Calculated properties

| Crystal | Space group | System | Method | Remark | Result | experiment |
|---|---|---|---|---|---|---|
| CaGaH5 | F-43m, no. 216 | - | HSE06 | without LO-TO splitting | highest zone-center phonon 1916 cm⁻¹ | - |
| cubic CuI (110) on top of AlInAs2 (100) [zincblende (110)] | - | - | r²SCAN+rVV10 with HSE06 band edges | not checked against measurements | valence offset (film less substrate) -0.31 eV; conduction offset (film less substrate) 0.84 eV | - |
| amorphous zirconium hafnium lanthanum oxynitride (Hf/(Zr+Hf+La) = 0.27, La/(Zr+Hf+La) = 0.15, N/(N+O) = 0.28) | - | - | r²SCAN+rVV10 | a learned potential made the glass | mean Born charge (Hf) 4.90 e; mean Born charge (La) 4.35 e; mean Born charge (N) -3.33 e; mean Born charge (O) -2.70 e; mean Born charge (Zr) 5.00 e | - |
| CrPdPt4 | Pmmm, no. 47 | - | r2SCAN | - | mean Bader basin volume (Cr) 9.8 Å³; mean Bader basin volume (Pd) 13.8 Å³; mean Bader basin volume (Pt) 16.5 Å³ | - |
| KLa4InTe4 | P2/m | - | r²SCAN+rVV10 | - | shear modulus 21 GPa; Young's modulus 54 GPa | - |
| Au5CoFePt | Pmm2, no. 25 | - | PET-OMat-S (machine-learned potential) | - | shear modulus (Hill average) 28.22 GPa; Young's modulus (Hill average) 79.60 GPa; Poisson's ratio (Hill average) 0.410; longitudinal speed of sound in a polycrystal 3.346 km/s; transverse speed of sound in a polycrystal 1.304 km/s; elastic Debye temperature 174.0 K | - |
| YCo2Ga5 | Immm | - | r2SCAN | - | elastic constant (C44) 37.4 GPa; elastic constant (C55) 44.6 GPa; elastic constant (C66) 62.5 GPa | - |
| GaS | R-3m, no. 166 | - | r²SCAN+rVV10 | - | volume 21.6 Å³ per atom | GaS (P63/mmc): volume = 21.57 Å³/atom (diffraction) |
| Al2Rb4S5 | Pna21, no. 33 | - | r²SCAN+rVV10 | - | gap slope with pressure 165 meV/GPa; calculated gap slope with log volume -4.30 eV; calculated least direct gap slope with log volume -4.47 eV; hydrostatic bulk modulus 26.1 GPa | - |
| MgAl2Te4 | R-3m | - | PET-OMat-S+D3(BJ) (machine-learned potential) | - | volume 30.4 Å³ per atom | - |
| Au4PdSn3Sr2 | P-4m2, no. 115 | - | r2SCAN | - | calculated band gap 0.00 eV | - |
| BaAgSn | P-6m2 | - | PBEsol | - | lowest optical phonon at the zone centre (negative if imaginary) 86.36 cm⁻¹ | - |
| NaBaSbS3 | P21/c | electrons | HSE06 + SOC | - | Seebeck coefficient at 300 K (doping 1e+18 per cm³) -548 μV/K; Seebeck coefficient at 300 K (doping 1e+19 per cm³) -350 μV/K; Seebeck coefficient at 300 K (doping 1e+20 per cm³) -160 μV/K; Seebeck coefficient at 300 K (doping 1e+21 per cm³) -42 μV/K | - |
| GaLaOS2 | Pbcm, no. 57 | Mg_{La} | HSE06 | - | transition level above valence band (+1/-1) 0.89 eV; transition level below conduction band (+1/-1) 2.15 eV | - |
| BaSi4O9 | P321 | P on Si's site, site 6g at 0.15 0.66 0.41 | HSE06 | - | transition level above valence band (+1/-1) 5.00 eV; transition level below conduction band (+1/-1) 1.45 eV | - |
| PdTe3Zr | P21/m, no. 11 | - | r²SCAN+rVV10 | - | exfoliation energy without relaxing the layer 34.3 meV/Å²; layer spacing in the crystal 6.35 Å; shortest contact between layers 3.27 Å | - |